We ran r²SCAN, of the electrons alone, at long wavelengths on LiBF4 in I41/amd and found that its birefringence is 0.010 and its refractive index is 1.380.
We ran DFT (PBEsol) on chalcopyrite AgGaTe2 and found that its elastic constant C44 is 24.37 GPa, its Poisson's ratio (Hill average) is 0.336, its longitudinal speed of sound in a polycrystal is 3.489 km/s, its transverse speed of sound in a polycrystal is 1.734 km/s and its elastic Debye temperature is 186.8 K. Measurements on it find a longitudinal speed of sound of 2.99 km/s and a Debye temperature of 212 K (chalcopyrite).
We ran DFT (PBEsol) on GaP (under 8 GPa pressure) and found that its elastic constant C44 is 72.60 GPa, its Poisson's ratio (Hill average) is 0.298, its longitudinal speed of sound in a polycrystal is 6.536 km/s, its transverse speed of sound in a polycrystal is 3.506 km/s and its elastic Debye temperature is 440.3 K. Experimentally, GaP (F-43m) at ambient pressure has a Poisson's ratio of 0.31 (single crystal), a longitudinal speed of sound of 6.3 km/s and a transverse speed of sound of 3.75 km/s. Experimentally, GaP (zincblende, F-43m) at ambient pressure has a C44 of 71.6 GPa and a Debye temperature of 445 K.
We ran HSE06 hybrid DFT on rhombohedral LiTl2ScCl6 in #148 and found that its theoretical least direct gap is 5.09 eV.
When rhombohedral Ca2PCl in #166 is calculated with DFT (PBEsol), the elastic constant C13 is 21.89 GPa, the elastic constant C33 is 56.14 GPa, the elastic constant C44 is 21.33 GPa, the Poisson's ratio (Hill average) is 0.246, the longitudinal speed of sound in a polycrystal is 5.345 km/s and the transverse speed of sound in a polycrystal is 3.100 km/s.
We ran DFT (PBE) on tetragonal IrCu in #123 and found that its elastic constant C13 is 196.3 GPa, its elastic constant C33 is 235.1 GPa, its elastic constant C44 is 99.24 GPa, its Poisson's ratio (Hill average) is 0.358, its longitudinal speed of sound in a polycrystal is 4.522 km/s and its transverse speed of sound in a polycrystal is 2.129 km/s.
When tetragonal SmIr2P2 in #129 is calculated with r2SCAN meta-GGA, the volume is 16.3 Å³/atom.
We ran r2SCAN meta-GGA on hexagonal LaPtSb in #186 and found that its density is 9.90 g/cm³, its energy above competing phases is -98 meV/atom, its cohesive energy is 5.39 eV/atom and its states at Fermi level is 0.20 per eV per atom.
We ran RPBE on CaF2 in Fm-3m (at 5 GPa) and found that its theoretical band gap is 7.53 eV. In experiments on CaF2 (Fm-3m) at ambient pressure, the band gap is 12.1 eV.
We ran r²SCAN+U on orthorhombic Cs2Co2O5 in #36 and found that its energy above competing phases is 76 meV/atom.
We ran r²SCAN+rVV10 on the (100) surface of β-Ga2O3 in C2/m and found that its surface semilocal ionisation energy is 7.31 eV and its surface semilocal electron affinity is 4.27 eV. In experiments on it, the surface electron affinity is 4 eV (single crystal, (100) face, photoemission spectroscopy).
When Cs2Np2F11 in Cm is calculated with r2SCAN meta-GGA, the density is 5.50 g/cm³, the energy above competing phases is 81 meV/atom and the cohesive energy is 4.89 eV/atom.
We ran RPBE on rhombohedral KNbO3 in R3m (+0.5% uniaxial strain along [11-20]) (remark: doubtful) and found that its hole mass (harmonic mean over directions) is 1.685 m_e.
When orthorhombic TaReSi in #46 is calculated with r2SCAN meta-GGA, the shear modulus is 123.5 GPa and the Young's modulus is 322 GPa.
We ran DFT (PBEsol) on tetragonal Ga2Al2NSb3 in #115 and found that its theoretical band gap is 0.00 eV.
When trigonal Ga2AlSb3 in #156 is calculated with GW (G0W0 from PBE), the theoretical band gap is 0.85 eV.
When tetragonal TiW2 in #139 is calculated with DFT (PBEsol), the bulk modulus is 229 GPa.
We ran DFT (PBE) on cubic ZnAuF3 in #221 and found that its density is 7.81 g/cm³, its energy above competing phases is 310 meV/atom, its cohesive energy is 2.88 eV/atom and its states at Fermi level is 0.05 per eV per atom.
We ran r²SCAN fit to orders on monoclinic Ag2Fe4Se2S5 in #5 (transition: Néel) and found that its Curie-Weiss temperature by the fit to orders is -2534 K.
When Bi2Ge3O9 in P63/m is calculated with r2SCAN meta-GGA, the density is 6.16 g/cm³, the energy above competing phases is 21 meV/atom and the cohesive energy is 4.63 eV/atom.
When monoclinic KNaSe2S in #4 is calculated with r2SCAN meta-GGA, the electronic permittivity is 5.75.
We ran r2SCAN meta-GGA on Na2NiTiO4 in Pmma and found that its density is 4.32 g/cm³, its energy above competing phases is 20 meV/atom and its cohesive energy is 5.13 eV/atom. Experiment gives Na2NiTiO4 (NaFeO2 type, R-3m) a density of 4.29 g/cm³ (X-ray density).
We ran r2SCAN meta-GGA on Mn4BiSb3 in Pmm2 and found that its density is 7.39 g/cm³, its energy above competing phases is 3 meV/atom, its cohesive energy is 3.04 eV/atom and its states at Fermi level is 0.41 per eV per atom.
When Nb5Au7 in P3m1 is calculated with r2SCAN meta-GGA, the bulk modulus is 191 GPa.